| Formula | Symmetry | Functional | Result | lab value |
|---|---|---|---|---|
| α-magnesium sulphate (MgSO4) | - | DFT (PBEsol) | minimum optical phonon frequency ω_min at the Γ point (imaginary modes negative) 147.9 cm^-1; average linear CTE at 300 K 12.87 ppm/K; macroscopic Grüneisen parameter at 300 K 1.087; isobaric heat capacity at 300 K 97.56 J/(mol K); entropy at 298.15 K 90.06 J/(mol K) | linear thermal expansion coefficient 12.5 10⁻⁶/K (300 K, neutron powder diffraction); MgSO4 (orthorhombic): standard entropy 91.6 J/(mol K) (298 K); MgSO4 (phase not stated): heat capacity 23.06 cal/(mol K) (298 K) |
| InB4P4Sb | Imm2 | DFT (PBEsol) | minimum optical phonon frequency ω_min at the Γ point (imaginary modes negative) 61.69 cm^-1; average linear CTE at 300 K 1.937 ppm/K; macroscopic Grüneisen parameter at 300 K 0.361; isobaric heat capacity at 300 K 180.7 J/(mol K); entropy at 298.15 K 186.6 J/(mol K) | - |
| BeCd2S2Se | Imm2, #44 | PET-OMAD-S (machine-learned potential) | minimum optical phonon frequency ω_min at the Γ point (imaginary modes negative) 47.47 cm^-1; average linear CTE at 300 K 5.652 ppm/K; macroscopic Grüneisen parameter at 300 K 0.644; isobaric heat capacity at 300 K 134.46 J/(mol K); entropy at 298.15 K 192.36 J/(mol K) | - |
| RhAl3 | Pm-3n, #223 | DFT (r2SCAN) | minimum optical phonon frequency ω_min at the Γ point (imaginary modes negative) 134.3 cm^-1; average linear CTE at 300 K 12.35 ppm/K; macroscopic Grüneisen parameter at 300 K 2.200; isobaric heat capacity at 300 K 90.76 J/(mol K); entropy at 298.15 K 106.04 J/(mol K) | - |
| CuAu-type copper gallium selenide (CuGaSe2) | - | DFT (PBEsol) | minimum optical phonon frequency ω_min at the Γ point (imaginary modes negative) 62.98 cm^-1; average linear CTE at 300 K 7.804 ppm/K; macroscopic Grüneisen parameter at 300 K 0.899; isobaric heat capacity at 300 K 95.04 J/(mol K); entropy at 298.15 K 144.76 J/(mol K) | CuGaSe2 (chalcopyrite, I-42d): linear thermal expansion coefficient 5 10⁻⁶/K (along c) |
| CSi9 | Imm2 | DFT (r2SCAN) | minimum optical phonon frequency ω_min at the Γ point (imaginary modes negative) 129.3 cm^-1; average linear CTE at 300 K 2.796 ppm/K; macroscopic Grüneisen parameter at 300 K 0.505; isobaric heat capacity at 300 K 190.3 J/(mol K); entropy at 298.15 K 174.1 J/(mol K) | - |
| Mg3AlB8 | P6/mmm, #191 | DFT (r2SCAN) | minimum optical phonon frequency ω_min at the Γ point (imaginary modes negative) 113.6 cm^-1; average linear CTE at 300 K 8.637 ppm/K; macroscopic Grüneisen parameter at 300 K 1.448; isobaric heat capacity at 300 K 194.2 J/(mol K); entropy at 298.15 K 148.1 J/(mol K) | - |
| IrPt2 | P-3m1, #164 | DFT (PBEsol) | minimum optical phonon frequency ω_min at the Γ point (imaginary modes negative) 83.15 cm^-1; average linear CTE at 300 K 7.566 ppm/K; linear thermal expansion coefficient perpendicular to the c axis at 300 K 7.457 ppm/K; c-axis coefficient of thermal expansion (CTE) at 300 K 7.785 ppm/K; macroscopic Grüneisen parameter at 300 K 2.564; isobaric heat capacity at 300 K 76.62 J/(mol K) | - |